DFT-r2SCAN run on Ni2RhSn (C2/m, monoclinic) finished: electric field gradient (EFG) Vzz at rhodium nuclei = 4.40 ×10²¹ V/m², asymmetry parameter of the electric field gradient at Rh = 0.36, electric field gradient (EFG) Vzz at tin nuclei = -3.57 ×10²¹ V/m², asymmetry parameter of the electric field gradient at Sn = 0.09
revPBE run on pyrite-type nickel disulfide finished: m_spin(Ni) = 0.80 μ_B; vs experiment: ordered moment = 1.205 μB (for Ni, 1.5 K, time-of-flight neutron powder diffraction)
DFT-r2SCAN run on Pt3In7 (Im-3m, cubic) finished: mean phonon frequency ⟨ω⟩ for Pt atoms = 100 cm⁻¹, mean phonon frequency ⟨ω⟩ for In atoms = 110 cm⁻¹
r²SCAN+rVV10 with HSE06 band edges run on Nb2AlC(0001)/KZnF3(110), coincidence cell 2 (remark: this method failed a lab check: a barrier's change between two metals on one substrate) finished: Schottky barrier to the conduction band = 2.07 eV, Schottky barrier to the valence band = 4.30 eV
DFT-r2SCAN run on MgNiIn (F-43m, cubic) finished: B0 = 76 GPa
HSE06 + SOC run on CoSbP (P21/c, monoclinic) finished: undoped σ/τ along the least conducting axis at 300 K = 0.0047 ×10¹⁸ per Ω m s, undoped σ/τ along the least conducting axis at 600 K = 0.26 ×10¹⁸ per Ω m s, undoped σ/τ along the least conducting axis at 900 K = 1.5 ×10¹⁸ per Ω m s
BEEF-vdW run on K2CaTiS4 (P2/m, monoclinic) finished: shear sound speed (polycrystalline) = 3.308 km s⁻¹, θD from elastic constants = 376.6 K
r²SCAN+rVV10 with HSE06 band edges run on Sr2Ta2O7(010) on top of Si(100), coincidence cell 4 finished: band offset VBM(film) − VBM(substrate) = -3.32 eV, band offset CBM(film) − CBM(substrate) = -0.0738 eV